## Mn2AlAu in P4/mmm
PBEsol+DMFT results
largest long-lived d-shell local moment in the paramagnetic state: 3.115 μB
maximum instantaneous local moment of a d shell: 3.360 μB

## orthorhombic HgO
PET-OMAD-S+D3(BJ) (machine-learned potential) results
volume per atom: 15 Å³/atom
experimental value: volume = 16.07 Å³/atom (diffraction)

## MgPd2Sb2 in Pmmn
r²SCAN results
4d-projected electron count per Pd site in the occupied bands: 9.5
barycentre of the filled part of the Pd 4d band referenced to the Fermi energy: -3.62 eV
5s-projected electron count per Sb site in the occupied bands: 1.7
barycentre of the filled part of the Sb 5s band referenced to the Fermi energy: -9.66 eV
5p-projected electron count per Sb site in the occupied bands: 3.5
barycentre of the filled part of the Sb 5p band referenced to the Fermi energy: -3.81 eV

## tetragonal Hf3Te2(001) on a sulvanite-type Cu3VSe4(100) substrate
r2SCAN+rVV10 results
shortest nearest-neighbor distance across the interface: 2.63 Å